Computed values

r2SCAN+rVV10 gives monoclinic rhenium oxide trichloride (P21/c, no. 14) a formation energy from the elements of -1.04 eV/atom.
DFT-r2SCAN predicts that BaSrPt2As2 (P-3m1) has a formation energy from the elements of -1.14 eV/atom.
DFT-PBE gives cubic GaTiCo2 (Fm-3m, no. 225) a formation energy from the elements of -0.52 eV/atom. In experiments on it, the formation enthalpy is -216.8 kJ/mol, or -0.5617 eV/atom (powder, 298 K, high-temperature direct synthesis calorimetry).
DFT-r2SCAN predicts that orthorhombic SrLiH2I (Cmcm, no. 63) has a formation energy from the elements of -0.96 eV/atom.
DFT-r2SCAN predicts that trigonal Mn2CaSb2 (P-3m1, no. 164) has a formation energy from the elements of -0.64 eV/atom.
r2SCAN+U+rVV10 gives monoclinic MoPbCl6 (C2, no. 5) a formation energy from the elements of -1.16 eV/atom.
DFT-r2SCAN gives Sr3N2(CN2)2 (P-1) a formation energy from the elements of -0.85 eV/atom.
DFT-PBEsol predicts that CuPt-ordered InGaP2 (R3m) has a formation energy from the elements of -0.27 eV/atom.